Q: What does r2SCAN meta-GGA give for TaNbGaC (space group #164)?
A: The unscreened plasma energy of free electrons is 4.72 eV, the least unscreened plasma energy over polarisations is 2.76 eV, the lowest plasmon is 20.28 eV, the sunlight absorbed by an opaque piece is 47 %, the daylight through a 10 nm film is 26 % and the width of hyperbolic range is 0.00 eV.

Task: estimate the r2SCAN+rVV10 with HSE06 band edges result for La vacancy in LaBi3Te6 (space group P21/m) (in the growth that favours it most) (remark: further charges may be stable).
Answer: formation energy with Fermi level at valence band top (charge +1) 1.82 eV, formation energy with Fermi level at valence band top (charge -1) 1.93 eV, formation energy with Fermi level at valence band top (charge -2) 2.43 eV and formation energy with Fermi level at valence band top (charge -3) 2.53 eV

Task: estimate the r2SCAN with HSE06's shift result for a-S$_{76}$Se$_{19}$As$_{5}$ (remark: a learned potential made the glass).
Answer: refractive index at 1550 nm 2.156

Task: estimate the DFT (PBEsol) result for CaCu5-type YFe$_{5}$.
Answer: plasma energy (carriers by spin, majority) 3.3 eV, states at Fermi level (carriers by spin, majority) 0.44 per eV per atom, electron phonon coupling lambda (carriers by spin, majority) 0.30, transport electron phonon coupling (carriers by spin, majority) 0.32, plasma energy (carriers by spin, minority) 3.2 eV and states at Fermi level (carriers by spin, minority) 0.36 per eV per atom

Q: What does r2SCAN+rVV10 give for IrHBr$_{4}$ (space group #15)?
A: The mean Bader charge (Ir) is 0.68 e, the mean Bader charge (H) is 0.28 e and the mean Bader charge (Br) is -0.24 e.

Task: estimate the r2SCAN meta-GGA result for Y$_{2}$PdGa$_{2}$ (space group #12).
Answer: interband ε2 (0.5 eV) 54, interband ε2 (0.75 eV) 48, interband ε2 (1 eV) 43, interband ε2 (1.25 eV) 26, interband ε2 (1.5 eV) 22 and interband ε2 (2 eV) 12

Task: estimate the r2SCAN meta-GGA result for ZrTiW (space group #74).
Answer: mean interband ε2 from 800 to 2500 nm 47

Task: estimate the HSE06 hybrid DFT result for the (010) surface of HgZnSe2 (space group Cm) (10.3 Å film).
Answer: surface ionization energy 6.01 eV

Q: What does HSE06+SOC give for p-type carriers in trigonal Se (space group #152)?
A: The Seebeck coefficient at 600 K (doping 1e+18 per cm³) is 685 μV/K, the Seebeck coefficient at 600 K (doping 1e+19 per cm³) is 487 μV/K, the Seebeck coefficient at 600 K (doping 1e+20 per cm³) is 289 μV/K and the Seebeck coefficient at 600 K (doping 1e+21 per cm³) is 98 μV/K.

Q: What does r2SCAN meta-GGA give for Y$_{5}$Ni$_{2}$Ge (space group #140)?
A: The electrons outside the atoms per formula unit is 0.14.

Task: estimate the r2SCAN+SOC result for p-type carriers in cubic ZnO$_{2}$.
Answer: highest power factor over relaxation time (300 K) 17 ×10¹⁰ W/(m K² s), highest power factor over relaxation time (600 K) 51 ×10¹⁰ W/(m K² s) and highest power factor over relaxation time (900 K) 88 ×10¹⁰ W/(m K² s)

Q: What does DFT (PBEsol) give for In$_{2}$Al$_{3}$NP$_{4}$ (space group #160)?
A: The formation energy is -0.33 eV per atom.

Q: What does DFT (PBEsol) give for ZnN$_{6}$ (space group #5) (+3% uniaxial deformation along [100], cell otherwise fixed)?
A: The lowest optical phonon at the zone centre (negative if imaginary) is 56.17 cm⁻¹, the mean electronic relative permittivity is 3.006 and the long-wavelength refractive index (mean over directions) is 1.734.

Q: What does rev-vdW-DF2 give for CuAsS$_{4}$ (space group #12)?
A: The density of states within about 0.2 eV of the Fermi level is 0.409 states/eV per atom.

Q: What does r2SCAN with HSE06 band edges give for a magnesium-for-gallium substitution in Sr$_{3}$GaN$_{3}$ (space group #176) (in the growth environment that most promotes this defect)?
A: The formation energy with Fermi level in mid gap is 1.66 eV.

Q: What does HSE06 hybrid DFT give for RbMnHfS$_{3}$ (space group #63)?
A: The calculated gap of one spin is 2.09 eV.

Q: What does r2SCAN+SOC give for C4H16Cl2N2O10 (space group P21/c)?
A: The valence spin splitting is 0.00 meV, the valence spin splitting coefficient α is 0.00 eV Å, the conduction spin splitting is 0.00 meV and the conduction spin splitting coefficient α is 0.00 eV Å.

Task: estimate the r2SCAN+rVV10 result for Cu$_{5}$InO$_{4}$ (space group #13).
Answer: magnetic moment 0.00 μB per atom

Task: estimate the r2SCAN+rVV10 result for the (201) face of K$_{2}$Te$_{3}$ (space group #62) (outermost layer 2 Te, subsurface Te, from the bulk band edges).
Answer: surface electron affinity 3.54 eV

Task: estimate the r2SCAN meta-GGA result for CsRb$_{2}$Ir$_{3}$S$_{6}$ (space group #8) (+1% (001) biaxial strain).
Answer: lowest optical phonon at the zone centre (negative if imaginary) 71.52 cm⁻¹

Q: What does r2SCAN meta-GGA give for parawollastonite-type CdSiO$_{3}$?
A: The volume is 12.7 Å³ per atom.
In experiments on CdSiO3 (P21/c), the volume is 12.62 Å³/atom (293 K, diffraction).

Q: What does HSE06 hybrid DFT give for CdGaSbTe (space group #160)?
A: The calculated least direct gap is 0.69 eV and the calculated band gap with spin-orbit coupling is 0.42 eV.

Q: What does r2SCAN meta-GGA give for Ni3Ir3Ga2 (space group Pmmm)?
A: The mean Bader charge (Ni) is 0.19 e, the mean Bader charge (Ir) is -0.71 e and the mean Bader charge (Ga) is 0.78 e.

Q: What does PBE0 give for the complex formed by a barium-for-hafnium substitution and a titanium-for-hafnium substitution in monoclinic HfO$_{2}$ (space group #14) (remark: the host may rearrange around Ba_Hf–Ti_Hf(0); the host may rearrange around Ba_Hf(0))?
A: The binding energy (positive if they attract) (Ba_Hf(0) + Ti_Hf(0) → Ba_Hf–Ti_Hf(0)) is 1.06 eV.